DFT results

PBEsol predicts that B2 LuAu (Pm-3m) (-1.5% biaxial strain in the (001) plane) has a V/N of 20.7 Å^3/atom. Experimentally, unstrained LuAu (Pm-3m) has a volume of 21.35 Å³/atom (diffraction).
r²SCAN gives Lu(H$_{2}$PO$_{2}$)$_{3}$ (R$\bar{3}$, rhombohedral) a V/N of 12.2 Å^3/atom.
PET-OMAD-S (machine-learned potential) predicts that TiHfC$_{2}$ (I4$_{1}$/amd, tetragonal) has a V/N of 11.1 Å^3/atom.
r2SCAN+rVV10 predicts that HfZrGeBr2 (P3m1) has a V/N of 24.2 Å^3/atom.
PBE predicts that Ba3Co(CN)3 (P63/m) has a V/N of 20.8 Å^3/atom.
r2SCAN+U predicts that Sr$_{2}$CrVO$_{6}$ (P4/mmm, tetragonal) has a V/N of 11.3 Å^3/atom.
PBEsol predicts that Li$_{3}$VO$_{4}$ (lithium orthovanadate) (I$\bar{4}$2m, tetragonal) has a V/N of 10.5 Å^3/atom. In experiments on Li3VO4 (Pmn21), the volume is 10.65 Å³/atom (diffraction).
PBEsol predicts that Fe$_{2}$ZrSi$_{2}$ (I4/mmm, tetragonal) has a V/N of 13.4 Å^3/atom.
r²SCAN gives Gd$_{3}$PdAg$_{2}$Al$_{3}$ (P$\bar{6}$2m, hexagonal) a V/N of 21.2 Å^3/atom.
vdW-DF3-opt2 predicts that ZrCl (zirconium monochloride) (P$\bar{3}$m1, trigonal) has a V/N of 21.8 Å^3/atom. When ZrCl (R-3m) is measured, the volume is 22.37 Å³/atom (diffraction).
r²SCAN gives AgNbO$_{3}$ (silver niobate) (Pmc2$_{1}$, orthorhombic) a V/N of 12.3 Å^3/atom. Experimentally, AgNbO3 (Pbcm) has a volume of 12.15 Å³/atom (292 K, diffraction).
r2SCAN+rVV10 gives Rb$_{2}$TlTaS$_{4}$ (I$\bar{4}$2m, tetragonal) a V/N of 30.2 Å^3/atom.